With r2SCAN+rVV10 and r2SCAN, we obtain for Ga2TeSe2 (Cc, #9) an elastic constant C11 of 59.0 GPa, an elastic constant C12 of 16.6 GPa, an elastic constant C13 of 14.2 GPa, an elastic constant C22 of 46.0 GPa, an elastic constant C23 of 20.6 GPa and an elastic constant C33 of 88.9 GPa.
With r2SCAN with HSE06 band edges, we obtain for Ga vacancy in Ga7BN8 (Cm) (site 4b at 0.34 0.24 0.17) (remark: further charges may be stable) an emission linewidth at 300 K for electron capture by the +1 charge state of 0.86 eV.
Calculations on Pt5Sn (R32, #155) with r2SCAN yield an optical absorption per unit volume of a small spherical particle in water between 400 and 700 nm of 17 μm²/μm³ and an optical absorption per unit volume of a small spherical particle in water between 700 and 1350 nm of 3.8 μm²/μm³.
With r2SCAN with HSE06 band edges, we obtain for interstitial Al in Al7BN8 (Cm) an unpaired electron number in the q = +3 state of 0.00, an unpaired electron number in the q = +2 state of 1, an unpaired electron number in the q = +1 state of 0.00 and an unpaired electron number in the q = 0 state of 1.
With r2SCAN, we obtain for HfSiO4 (I41/amd) (+1.5% uniaxial strain along [001]) a lowest zone-center optical phonon frequency (negative if imaginary) of 145.4 1/cm.
With r2SCAN, we obtain for Sc3Ni4B4C3 (I4/mmm, #139) an elastic constant C11 of 315 GPa, an elastic constant C12 of 148 GPa, an elastic constant C13 of 121 GPa, an elastic constant C33 of 360 GPa, an elastic constant C44 of 82.3 GPa and an elastic constant C66 of 159 GPa.
With r2SCAN, we obtain for HfO2 (C2/m) an average Hf Bader charge of 2.71 e and an average O Bader charge of -1.36 e.
With r2SCAN, we obtain for a-N40Ta10Zr50 (remark: a learned potential made the glass; some cells are partly ordered; this method failed its lab check) a total thermal conductivity at 100 K of 1.23 W m⁻¹ K⁻¹, a total thermal conductivity at 150 K of 1.73 W m⁻¹ K⁻¹, a total thermal conductivity at 200 K of 2.20 W m⁻¹ K⁻¹, a total thermal conductivity at 250 K of 2.65 W m⁻¹ K⁻¹, a total thermal conductivity at 400 K of 4.01 W m⁻¹ K⁻¹ and a total thermal conductivity at 500 K of 4.93 W m⁻¹ K⁻¹.
With r2SCAN+rVV10, we obtain for ordered W0.25Mo0.75Te0.5SeS0.5 (P3m1, #156) an elastic constant C11 of 182 GPa, an elastic constant C12 of 48.6 GPa, an elastic constant C13 of 11.7 GPa, an elastic constant C33 of 50.2 GPa, an elastic constant C44 of 15.9 GPa and an elastic constant C14 of -0.2 GPa.
With r2SCAN+rVV10, we obtain for C7H8N2OS (P21/c) an energy above the convex hull of 225 meV atom⁻¹, a cohesive energy of the solid of 4.76 eV/atom and a density of 1.50 g/cc.
Calculations on Sr2CuO2Br2 (I4/mmm) with BLYP (remark: it relaxed far from the starting structure) yield an a-axis length of 4.040 Å and a c lattice constant of 28.062 Å. As measured, it has a = 3.991, c = 17.136 Å (single crystal, single-crystal X-ray diffraction).
With r2SCAN, we obtain for Mg3PN (P4/mbm, #127) an ab-plane effective electron mass of 0.57 mₑ and a m_e* along c of 0.18 mₑ.